PBEsol predicts that face-centered cubic barium has a density of 3.911 g/cm³, a mean distance to the nearest neighbour of 4.353 Å, a lattice constant a of 6.156 Å and a mean distance from the Ba site to its 12 nearest neighbours of 4.353 Å. When Ba (Im-3m) is measured, the density is 3.62 g/cm³ (298 K).
r2SCAN gives omega-titanium (pressurized to 12 GPa) a phonon-limited resistivity at 300 K of 43.5 μΩ cm. Experimentally, Ti (α hcp, P63/mmc) at ambient pressure has a resistivity of 42 μΩ cm.
LDA (VWN) gives lanthanum aluminate in I4/mcm, tetragonal a computed smallest direct gap of 3.576 eV. Experimentally, LaAlO3 (perovskite, R-3c) has a band gap of 5.6 eV.
SevenNet-l3i5 (machine-learned potential) predicts that ZrNbC in R3m has a lowest optical phonon at the zone centre (negative if imaginary) of 151.5 cm⁻¹.
PBEsol predicts that diamond cubic tin has a volume of 35.0 Å³ per atom. As measured, it has a volume of 34.19 Å³/atom (diffraction).
PBE predicts that Li substituting for Ni in NiAgCu2Al2 in P4mm (1 in 4) has a density of states within about 0.4 eV of the Fermi level of 0.286 states/eV per atom.
r2SCAN gives zinc-blende gallium nitride (biaxial ε_∥ = +3%, (001) plane) a static dielectric constant of 10.5. Measurements on unstrained GaN (zincblende, F-43m) find a static permittivity of 9.4 (300 K).
PBE gives Pt2TbZn in P63/mmc, hexagonal a volume of 19.1 Å³ per atom.
PBEsol gives CsCl-type AuTm in Pm-3m, cubic a density of 14.24 g/cm³ and a states at Fermi level of 0.47 per eV per atom.
PBEsol predicts that AgAl5MoW in P4/mmm, tetragonal has a bulk modulus of 155 GPa.
r2SCAN gives Ba2N2NiRh in Pmmm, orthorhombic a density of 6.58 g/cm³, an energy above competing phases of 32 meV/atom, a cohesive energy of 4.51 eV/atom and a states at Fermi level of 0.44 per eV per atom.
WC predicts that cesium hexachloroplumbate(IV) in Fm-3m, cubic (biaxial ε_∥ = +2.4%, (001) plane) has a computed band gap of 1.38 eV.
r²SCAN+rVV10 gives CuSr in P63/mmc, hexagonal a density of 4.10 g/cm³, an energy above competing phases of -25 meV/atom, a cohesive energy of 3.09 eV/atom and a states at Fermi level of 0.50 per eV per atom.
HSE06 predicts that cubic K2O3Sn2 has a volume of 21.3 Å³ per atom. In experiments on K2O3Sn2 (R-3m), the volume is 21.28 Å³/atom (diffraction).
r2SCAN gives cubic HfO2 in Fm-3m a magnetic moment of 0.00 μB per atom.
PET-OMAD-S (machine-learned potential) gives chalcopyrite lithium gallium selenide a shear modulus (Hill average) of 16.44 GPa, a Young's modulus (Hill average) of 43.01 GPa, an elastic constant C11 of 52.06 GPa, an elastic constant C12 of 24.48 GPa, an elastic constant C13 of 33.15 GPa and an elastic constant C33 of 52.29 GPa.
r2SCAN predicts that C5Nb3Ta2 in Immm, orthorhombic has a density of 10.38 g/cm³, a mean distance to the nearest neighbour of 2.232 Å, a lattice constant a of 3.162 Å, a lattice constant b of 4.481 Å, a lattice constant c of 15.82 Å and a mean distance from the C site to its 6 nearest neighbours of 2.238 Å.
LDA gives LaZn in Pm-3m a density of states within about 0.2 eV of the Fermi level of 0.972 states/eV per atom and a mean Fermi velocity of 4.666 10⁵ m/s.
r²SCAN+U gives Be2F6Mn in C2, monoclinic a largest atomic moment of 4.11 μB, a magnetisation of 0.51 T and a lead of parallel spins over the best other order of 0.0 meV per magnetic atom.
LDA predicts that an atomically thin sheet of CdI2-type hafnium diselenide (2-layer-thick film) has a cleavage energy of 0.23 J/m².
r²SCAN+rVV10 gives Cl2Fe2O4Sr3 in I4/mmm, tetragonal a largest atomic moment of 3.34 μB, a magnetisation of 0.00 T and a lead of parallel spins over the best other order of -163 meV per magnetic atom. Experimentally, it has an ordered moment of 2.82 μB (for Fe).
PBEsol predicts that KAuF4 in I4/mcm (on the lattice of KBrF4) has a mean distance to the nearest neighbour of 2.067 Å and a mean distance from the Au site to its 4 nearest neighbours of 1.935 Å.
r2SCAN predicts that Rh3Pb2Se2 in R-3m has a formation energy of -0.39 eV per atom.
r²SCAN+rVV10 predicts that cesium cadmium chloride in P4/mmm, tetragonal has a volume of 28.4 Å³ per atom. In experiments on CsCdCl3 (P63/mmc), the volume is 29.21 Å³/atom (diffraction).
vdW-DF3-opt2 gives H2O3Zr2 in R-3m, rhombohedral a volume of 10.9 Å³ per atom.
PBE predicts that LaMnSi in P4/nmm, tetragonal has a density of 5.86 g/cm³, an energy above competing phases of 18 meV/atom, a cohesive energy of 4.72 eV/atom and a states at Fermi level of 0.58 per eV per atom.
HSE06 predicts that zinc azide in C2, monoclinic has a computed least direct gap of 5.00 eV.
r2SCAN gives TiPt3 in I4/mmm a density of 17.28 g/cm³, an energy above competing phases of 37 meV/atom and a states at Fermi level of 0.50 per eV per atom.
r2SCAN gives SrCuAsN in P4/nmm a phonon-limited resistivity at 300 K of 19.2 μΩ cm.
r²SCAN+D3(BJ) gives a P-for-S substitution (P(S)) (next to 3 Nb) in NbSSeTaTe2 in P3m1, trigonal (1 out of 6) a density of states within about 0.4 eV of the Fermi level of 0.676 states/eV per atom.
r2SCAN gives Al2C2Ge in P-3m1, trigonal a density of 3.97 g/cm³, an energy above competing phases of 622 meV/atom, a cohesive energy of 4.79 eV/atom and a states at Fermi level of 0.14 per eV per atom.
r²SCAN+U gives Cl4Fr2Ni in Cmcm, orthorhombic a magnetic moment of 0.00 μB per atom.